{"compound": "Co3 Ni4 Pt1", "space_group": "Pmmm, orthorhombic", "method": "DFT (r2SCAN)", "bulk modulus K [GPa]": 217}
{"compound": "Al6 Fe5 Ni1", "space_group": "Cmmm, orthorhombic", "method": "DFT (r2SCAN)", "bulk modulus K [GPa]": 138}
{"compound": "Mg4ZnS5", "space_group": "R-3m", "method": "DFT (PBEsol)", "bulk modulus K [GPa]": 83}
{"compound": "Bi1 Hf1 Mg2 O6", "space_group": "R3, rhombohedral", "method": "DFT (r2SCAN)", "bulk modulus K [GPa]": 140}
{"compound": "Al3 Cr1", "space_group": "C2/m, monoclinic", "method": "DFT (r2SCAN)", "bulk modulus K [GPa]": 97}
{"compound": "Cu1 Mn1 Pt2 Sn2 Ti2", "space_group": "P-4m2, tetragonal", "method": "MACE-MPA-0 (machine-learned potential)", "bulk modulus K [GPa]": 131}
{"compound": "Bi2 Mn1 Te4", "space_group": "R-3m, rhombohedral", "method": "DFT (r2SCAN)", "bulk modulus K [GPa]": 23}
{"compound": "La1 Ru1 Sn3", "space_group": "Pm-3n, cubic", "method": "DFT (r2SCAN)", "bulk modulus K [GPa]": 95}
{"compound": "Pt1 Rh1 Sc2", "space_group": "P4/mmm, tetragonal", "method": "DFT (r2SCAN)", "bulk modulus K [GPa]": 151}
{"compound": "LaCoAl6", "space_group": "P4/mmm", "method": "DFT (PBEsol)", "bulk modulus K [GPa]": 92}
{"compound": "Cr1 F3", "space_group": "P4/mbm, tetragonal", "method": "r²SCAN+U", "bulk modulus K [GPa]": 77, "experiment": "Cr1 F3 (R-3c): bulk modulus 29.2 GPa"}
{"compound": "Na2O", "space_group": "Fm-3m", "method": "PET-OMAD-S (machine-learned potential)", "bulk modulus K [GPa]": 49, "experiment": "bulk modulus 55.6 GPa (synchrotron powder X-ray diffraction in a diamond anvil cell)"}
{"compound": "Cu3 Sc1 Se3", "space_group": "R-3, rhombohedral", "method": "DFT (r2SCAN)", "bulk modulus K [GPa]": 71}
{"compound": "In2 N1 Ti2", "space_group": "R-3m, rhombohedral", "method": "DFT (r2SCAN)", "bulk modulus K [GPa]": 114}
{"compound": "LaIrGe", "space_group": "P-6m2", "method": "PET-OMat-S (machine-learned potential)", "bulk modulus K [GPa]": 92}
{"compound": "As2 Cu1 O6", "space_group": "C2/m, monoclinic", "method": "DFT (r2SCAN)", "bulk modulus K [GPa]": 156}